Computed values

When IrNi$_{3}$ (No. 62) is calculated with r²SCAN, the cell volume per atom is 12 A^3/atom.
We ran MACE-MPA-0 (machine-learned potential) on AlB2-type B$_{2}$Hf (No. 191) (under uniaxial strain of +2% in the [1-100] direction) and found that its cell volume per atom is 10 A^3/atom. Experimentally, unstrained B2Hf (P6/mmm) has a volume of 9.90 Å³/atom (diffraction).
When Sr2Ir2In3Sn (Cm) is calculated with r²SCAN, the cell volume per atom is 24 A^3/atom.
When LiNbOsSi (No. 216) is calculated with HSE03, the cell volume per atom is 14 A^3/atom.
When Al$_{3}$LaTe$_{6}$ (No. 13) is calculated with r2SCAN+rVV10, the cell volume per atom is 33 A^3/atom.
When Cu$_{4}$LaRh$_{2}$ (No. 139) is calculated with r²SCAN, the cell volume per atom is 15 A^3/atom.
When CaCoCrSe$_{6}$W (No. 1) is calculated with r²SCAN, the cell volume per atom is 22 A^3/atom.
When BCaPt$_{4}$ (No. 191) is calculated with r²SCAN, the cell volume per atom is 16 A^3/atom.